First-principles data

Within r2SCAN, harmonic, MgO2 in I4/mcm is found to have an edge wavenumber ratio ν$_{high}$/ν$_{low}$ for the first gap in the r2SCAN lattice vibration spectrum (1 in the absence of a gap) of 1.55, an E$_{ZPE}$ (r2SCAN) of 77.5 meV per atom, a r²SCAN-calculated S$_{vib}$ at 298 K of 44.1 J/(mol K) and a volumetric lattice heat capacity C$_{V}$/V at 298 K from r2SCAN harmonic phonons of 3.46 MJ/(m³·K).

Within DFT-r2SCAN, Y3MgPt4Sb4 in P-43m is found to have a direction-averaged CLTE at 300 K of 10.59 10⁻⁶/K, a Grüneisen parameter at 300 K of 1.933, a molar heat capacity at constant pressure and 300 K of 295.6 J/(mol K) and an entropy S at T = 298.15 K of 469.8 J/(mol K).

Pd2Au5Zn5 in C2/m was studied in DFT-r2SCAN, where its formation energy relative to the convex hull equals 43 meV per atom, its E$_{coh}$ per atom equals 3.01 eV/atom, its electronic density of states at the Fermi level N(E$_{F}$) equals 0.29 per eV per atom, its band value of the electronic specific heat coefficient equals 8.4 mJ/(mol K²), its mass per unit volume equals 13.48 g/cm³ and its SOC-corrected formation energy equals -0.291 eV/atom.

Within r2SCAN+rVV10, YSn$_{3}$Se$_{6}$ in P2$_{1}$/m is found to have a formation energy relative to the convex hull of 70 meV per atom, an E$_{coh}$ per atom of 3.92 eV/atom, an electronic density of states at the Fermi level N(E$_{F}$) of 0.28 per eV per atom, a band value of the electronic specific heat coefficient of 6.5 mJ/(mol K²), a mass per unit volume of 5.87 g/cm³ and a SOC-corrected formation energy of -0.816 eV/atom.

Within PBEsol+DMFT, YHfNb$_{2}$Ge$_{2}$ in P4mm is found to have an electronic specific heat coefficient C$_{el}$/T of 9.690 mJ/(mol K²).

MnCr$_{2}$VO$_{8}$ in Cmmm was studied in r2SCAN+U, where its formation energy relative to the convex hull equals 46 meV per atom, its electronic density of states at the Fermi level N(E$_{F}$) equals 0.18 per eV per atom, its band value of the electronic specific heat coefficient equals 5.2 mJ/(mol K²) and its mass per unit volume equals 4.90 g/cm³.

FeCu3Zn4 in P4/mmm was studied in DFT-r2SCAN, where its formation energy relative to the convex hull equals 31 meV per atom, its E$_{coh}$ per atom equals 2.85 eV/atom, its electronic density of states at the Fermi level N(E$_{F}$) equals 0.32 per eV per atom, its band value of the electronic specific heat coefficient equals 6.00 mJ/(mol K²) and its mass per unit volume equals 8.44 g/cm³.

Within DFT-r2SCAN, Ti3VN4 in Pm-3m is found to have a specific heat capacity at 300 K of 0.604 J/(g K) and a C$_{el}$ of 1.6 J/(mol K).

La2Cu4InSn3 in P-4m2 was studied in DFT-r2SCAN, where its formation energy relative to the convex hull equals 0.0 meV per atom, its E$_{coh}$ per atom equals 4.06 eV/atom, its electronic density of states at the Fermi level N(E$_{F}$) equals 0.38 per eV per atom, its band value of the electronic specific heat coefficient equals 8.9 mJ/(mol K²), its mass per unit volume equals 7.79 g/cm³ and its SOC-corrected formation energy equals -0.503 eV/atom.

Ta$_{4}$VMn$_{5}$ in P4/mmm was studied in DFT-r2SCAN, where its formation energy relative to the convex hull equals 43 meV per atom, its E$_{coh}$ per atom equals 5.37 eV/atom, its electronic density of states at the Fermi level N(E$_{F}$) equals 0.38 per eV per atom, its band value of the electronic specific heat coefficient equals 9.0 mJ/(mol K²), its mass per unit volume equals 12.35 g/cm³ and its SOC-corrected formation energy equals -0.117 eV/atom.

La2Zn3In in Fmmm was studied in DFT-r2SCAN, where its formation energy relative to the convex hull equals 42 meV per atom, its E$_{coh}$ per atom equals 2.90 eV/atom, its electronic density of states at the Fermi level N(E$_{F}$) equals 0.68 per eV per atom, its band value of the electronic specific heat coefficient equals 9.60 mJ/(mol K²) and its mass per unit volume equals 6.61 g/cm³.

Within DFT-r2SCAN, Li$_{2}$BaIn$_{2}$Sn$_{2}$ in R$\bar{3}$m is found to have a formation energy relative to the convex hull of 0.0 meV per atom, an E$_{coh}$ per atom of 2.90 eV/atom, an electronic density of states at the Fermi level N(E$_{F}$) of 0.11 per eV per atom, a band value of the electronic specific heat coefficient of 1.75 mJ/(mol K²), a mass per unit volume of 5.47 g/cm³ and a SOC-corrected formation energy of -0.540 eV/atom.

YAlO$_{3}$ perovskite was studied in r2SCAN, harmonic, where its r²SCAN-calculated S$_{vib}$ at 298 K equals 76.5 J/(mol K), its maximum Γ-point phonon frequency ω$_{max}$ (r²SCAN, no non-analytic term correction) equals 737 cm^-1, its r2SCAN most negative phonon frequency (0 if no imaginary modes) equals 0 cm^-1, its min ω$_{opt}$(Γ) (r2SCAN, < 0 if imaginary) equals 130 cm^-1, its r2SCAN phonon frequency averaged over all modes equals 406 cm^-1 and its E$_{ZPE}$ (r2SCAN) equals 75.5 meV per atom.

Within DFT-r2SCAN, V$_{8}$Mn$_{2}$Fe in C2/m is found to have a formation energy relative to the convex hull of 21 meV per atom, an E$_{coh}$ per atom of 4.50 eV/atom, an electronic density of states at the Fermi level N(E$_{F}$) of 0.53 per eV per atom, a band value of the electronic specific heat coefficient of 13.9 mJ/(mol K²) and a mass per unit volume of 6.94 g/cm³.

AuF in P2$_{1}$/m was studied in r2SCAN+rVV10, where its formation energy relative to the convex hull equals 36 meV per atom, its E$_{coh}$ per atom equals 3.10 eV/atom, its electronic density of states at the Fermi level N(E$_{F}$) equals 0.06 per eV per atom, its band value of the electronic specific heat coefficient equals 0.26 mJ/(mol K²), its mass per unit volume equals 12.27 g/cm³ and its SOC-corrected formation energy equals -0.749 eV/atom.

Within DFT-r2SCAN, TaGeSi in P4/nmm is found to have a formation energy relative to the convex hull of 94 meV per atom, an E$_{coh}$ per atom of 5.79 eV/atom, an electronic density of states at the Fermi level N(E$_{F}$) of 0.41 per eV per atom, a band value of the electronic specific heat coefficient of 2.88 mJ/(mol K²), a mass per unit volume of 9.71 g/cm³ and a SOC-corrected formation energy of -0.291 eV/atom.

Within DFT-r2SCAN, La$_{2}$Zn$_{5}$Si$_{3}$ in P4mm is found to have a formation energy relative to the convex hull of 9 meV per atom, an E$_{coh}$ per atom of 3.42 eV/atom, an electronic density of states at the Fermi level N(E$_{F}$) of 0.19 per eV per atom, a band value of the electronic specific heat coefficient of 4.5 mJ/(mol K²) and a mass per unit volume of 6.14 g/cm³.

Ba5Sr4In4 in I4/m was studied in DFT-r2SCAN, where its formation energy relative to the convex hull equals 21 meV per atom, its E$_{coh}$ per atom equals 2.47 eV/atom, its electronic density of states at the Fermi level N(E$_{F}$) equals 1.02 per eV per atom, its band value of the electronic specific heat coefficient equals 31.2 mJ/(mol K²) and its mass per unit volume equals 4.39 g/cm³.

MnFeRu$_{2}$ in P4/mmm was studied in DFT-r2SCAN, where its formation energy relative to the convex hull equals 39 meV per atom, its E$_{coh}$ per atom equals 5.14 eV/atom, its electronic density of states at the Fermi level N(E$_{F}$) equals 0.71 per eV per atom, its band value of the electronic specific heat coefficient equals 6.72 mJ/(mol K²) and its mass per unit volume equals 9.83 g/cm³.

Within PBEsol+DMFT, Co$_{3}$Ga$_{2}$Ge in Cmmm is found to have an electronic specific heat coefficient C$_{el}$/T of 32.982 mJ/(mol K²).

Within DFT-r2SCAN, Mg$_{2}$ZnF$_{6}$ in P$\bar{3}$m1 is found to have a C$_{V}$ at 50 K of 21.6 J/(mol K), a C$_{V}$ at 100 K of 72.9 J/(mol K), a C$_{V}$ at 200 K of 151.2 J/(mol K), a C$_{V}$ at 298 K of 184.5 J/(mol K), a C$_{V}$ at 600 K of 213.3 J/(mol K) and a C$_{V}$ at 1000 K of 220.5 J/(mol K).

Pb in Fm-3m was studied in PET-OMAD-S (machine-learned potential), where its direction-averaged CLTE at 300 K equals 31.66 10⁻⁶/K, its Grüneisen parameter at 300 K equals 2.692, its molar heat capacity at constant pressure and 300 K equals 26.75 J/(mol K) and its entropy S at T = 298.15 K equals 65.16 J/(mol K). When Pb (Fm-3m) is measured, the linear thermal expansion coefficient is 29.3 10⁻⁶/K (sheet and pipe), the Grüneisen parameter is 2.73 (293 K, from expansion), the heat capacity is 26.7 J/(mol K) (fcc, 293 K) and the standard entropy is 64.8 J/(mol K) (fcc, 298 K).

Within DFT-r2SCAN, CdZnSi$_{2}$P$_{4}$ in I$\bar{4}$ is found to have a phonon entropy at 50 K of 17.6 J/(mol K), a phonon entropy at 100 K of 56.8 J/(mol K), a phonon entropy at 200 K of 134.4 J/(mol K), a phonon entropy at 298 K of 196.8 J/(mol K), a phonon entropy at 600 K of 324.0 J/(mol K) and a phonon entropy at 1000 K of 423.2 J/(mol K).

PdTe2 in P-3m1 was studied in PBEsol with spin–orbit coupling, where its Δ$_{SC}$ equals 0.15 meV, its relative spread of SC gap values equals 60 %, its λ$_{L}$ equals 46 nm, its superconducting coherence length equals 630 nm, its Sommerfeld constant γ including the electron-phonon factor (1 + λ) equals 5.6 mJ/(K² mol of formula units) and its DOS at E$_{F}$ summed over both spin channels equals 0.52 per eV per atom. When it is measured, the Sommerfeld coefficient is 6 mJ/(mol K²) (from 0.4 to 3 K, from the normal state's heat capacity, on a single crystal).